DFT-r2SCAN gives Pt3Sn4 [R-3m] an Im ε_inter at ħω = 3 eV of 17 and an Im ε_inter at ħω = 5 eV of 7.6. r2SCAN+rVV10 predicts that Ge1 Li2 Te4 Tl2(100) [Fmm2] has a surface energy γ of 0.28 J/m^2. r2SCAN shifted to the HSE06 gap predicts that Ge2 O3 S2 Sr1 [P21/c] has an E_onset (direct absorption, α = 1/μm) of 3.99 eV, a calculated excess of the optical onset over the energy gap of 0.15 eV, an E_onset (direct absorption, α = 10/μm) of 4.93 eV, a direct optical absorption coefficient α at λ = 589 nm of 0.00 per μm and a photovoltaic efficiency limit of a 0.5 μm film from direct optical transitions of 0.1 %. DFT-r2SCAN gives F4 Lu1 S4 Sc3 [I4mm] (remark: without LO-TO splitting) a highest optical phonon frequency at Γ of 430 cm⁻¹. DFT-r2SCAN predicts that Hf2CoAl8 [P4/mmm] has a plasma frequency ωp of 4.46 eV, an rms Fermi velocity ⟨v_F²⟩^(1/2) of 6.20 ×10⁵ m/s, an interconnect figure of merit ρλ of 17.0 ×10⁻¹⁶ Ω m², a lowest plasma frequency ωp of 2.25 eV, a plasma frequency along the direction where it is highest of 5.23 eV and a figure of merit ρλ along the optimal transport axis of 12.7 ×10⁻¹⁶ Ω m². DFT-r2SCAN predicts that Au15 Pt1 [P-6m2] has a small-sphere absorption in water over the 400–700 nm range of 27 μm²/μm³ and a small-sphere absorption in water over the 700–1350 nm range of 2.6 μm²/μm³. r2SCAN+rVV10 with dielectric-dependent hybrid r2SCAN band edges predicts that I-42d ZnSiAs2(100) on I-42d ZnGeAs2(100), fit 3 (remark: not checked against measurements) has a valence band offset ΔEv (positive if lower in the substrate) of -0.28 eV and a conduction band offset ΔEc (positive if lower in the substrate) of 0.52 eV. DFT-PBEsol gives In3 P1 Sb2 [Cm] a K0 of 48 GPa. r2SCAN+rVV10 gives N1 Y2 [P-3m1] a real part of the relative permittivity at 633 nm of 0.17 and an optical dielectric constant (imaginary part, 633 nm) of 4.4. DFT-r2SCAN gives Ca2 Ga1 Ni7 P3 [I-4m2] a shear modulus G of 59.3 GPa, a modulus of elasticity in tension of 156 GPa, a ν of 0.32, a density of 6.08 g/cc, a hydrostatic bulk modulus of 140 GPa and a Ranganathan–Ostoja-Starzewski anisotropy index of 0.95. r2SCAN+U predicts that Cu3 O12 Rh4 Y1 [Im-3] has a DOS at EF of 0.17 per eV per atom. DFT-PBEsol gives Br2 F1 H1 Rb4 [P2/m] a volume of 31.3 A^3/atom. r2SCAN+rVV10 with HSE06 band edges gives R-3c Ti2O3(01-12) on Pca21 HfO2(210) (remark: this method failed a lab check: a barrier's change between two metals on one substrate) an electron barrier height of 1.74 eV and a hole barrier height of 4.30 eV. r2SCAN+rVV10 and r2SCAN gives Ag2 Ba1 Ge1 S3 Se1 [P1] a highest thickness-shear piezoelectric coupling K² of 1.2 %, a highest transverse thin-film piezoelectric coefficient e31,f of 0.26 C/m² and a largest energy harvesting figure of merit e31,f²/ε of 0.53 GPa. r2SCAN with spin–orbit coupling predicts that holes in Bi2 F1 O4 Y1 [P4/mmm] has an absolute Seebeck coefficient S(T = 900 K) at doping level N = 1e+18 cm⁻³ of 788 uV/K, an absolute Seebeck coefficient S(T = 900 K) at doping level N = 1e+19 cm⁻³ of 590 uV/K, an absolute Seebeck coefficient S(T = 900 K) at doping level N = 1e+20 cm⁻³ of 392 uV/K and an absolute Seebeck coefficient S(T = 900 K) at doping level N = 1e+21 cm⁻³ of 195 uV/K. r2SCAN+rVV10 with HSE06 band edges predicts that a vertical MoSi2N4/PbI2 heterostructure of monolayers has a conduction band offset ΔEc (positive if lower in the bottom layer) of 0.673 eV. r2SCAN+rVV10 gives Cs1 Pr1 S2 [R-3m] a minimum praseodymium–sulfur bond distance d_min of 2.89 Å and a minimum cesium–sulfur bond distance d_min of 3.50 Å. DFT-r2SCAN predicts that F in place of O at the interface of Pt(110) on β-Ga2O3(100) (1.89×10¹⁴ per cm²) (remark: the reference site may not be converged; a lone dopant may differ; an idealized interface; this method failed its lab check on Si and Ge) has a segregation energy from bulk β-Ga2O3 of -1.37 eV. r2SCAN+U gives WPO5 [P212121] a volume of 15.2 A^3/atom. When WPO5 (Pna21) is measured, the volume is 13.67 Å³/atom (diffraction). r2SCAN+D3 predicts that As2 Fe2 Sr1 [I4/mmm] (remark: the same as without the splitting, since it is a metal in r²SCAN+D3) has a top Γ-point phonon frequency ν_max with the long-range dipole-dipole (LO-TO) correction of 264 cm⁻¹. PET-MAD-S 1.6 (machine-learned potential) predicts that epsilon-Au3In has a volume of 18.7 A^3/atom. Experiment gives Au3In (Pmmn) a volume of 17.98 Å³/atom (diffraction). DFT-r2SCAN predicts that Ba3IrZn2 [Pnma] has a product of resistivity and electron mean free path along the least favourable axis of 52.3 ×10⁻¹⁶ Ω m². DFT-r2SCAN predicts that Pd9InSb2 [P4/mmm] has a minimum palladium–antimony bond distance d_min of 2.79 Å, a shortest Pd–Pd distance of 2.81 Å and a minimum palladium–indium bond distance d_min of 2.84 Å. r2SCAN+rVV10 gives KLi2CuI4 [I-42m] a conduction-band density-of-states effective mass of 0.32 m_e, an effective conduction band density of states (300 K) of 4.5e+18 per cm³, an energy offset of the second conduction band from the first of 0.82 eV, a hole effective mass of 21 m_e, a m*_DOS,h of 15 m_e and a valence band effective density of states Nv at room temperature of 1.5e+21 per cm³. DFT-PBEsol gives SrLa2SnO6 [R3] (at 4 GPa) a static dielectric constant ε0 of 18.2. r2SCAN+rVV10 gives Hf1 Pb1 Rb2 Te4 [P2/m] a mh* (3° from a) of 0.26 m_e, a b-axis hole effective mass of 0.46 m_e and a hole effective mass mh* at 3° from the (001) normal of 3.5 m_e. r2SCAN+U predicts that Ca3V2Si4O14 [C2/c] has a total magnetic moment per atom of 0.00 Bohr magnetons per atom. DFT-r2SCAN predicts that Ni1 Sc1 Zn2 [F-43m] has a DOS at EF of 0.58 per eV per atom. DFT-PBEsol gives Ag1 S1 Sb1 [Pnma] a lowest ω_opt(Γ) (< 0 if imaginary) of 17.16 cm⁻¹. r2SCAN+rVV10 predicts that Sr2MgAs2 [Ibam] has a pressure coefficient of the band gap dE_g/dP of -40.6 meV/GPa, a calculated volume deformation potential of the band gap aV of 1.84 eV, a calculated rate of change of the minimum vertical gap with the natural logarithm of volume of 1.84 eV and a hydrostatic bulk modulus of 45.4 GPa. SCAN+rVV10 predicts that Ca1 O8 P4 Sr1 [Cm] (remark: doubtful: it includes the strain energy of another functional's geometry) has an E_form of -2.25 eV per atom. DFT-r2SCAN gives Sr2ScPd7P3 [I-4m2] a spectral width of the indefinite-permittivity range of 0.18 eV and a mean ε2 over 800–2500 nm (interband only, no Drude term) of 31.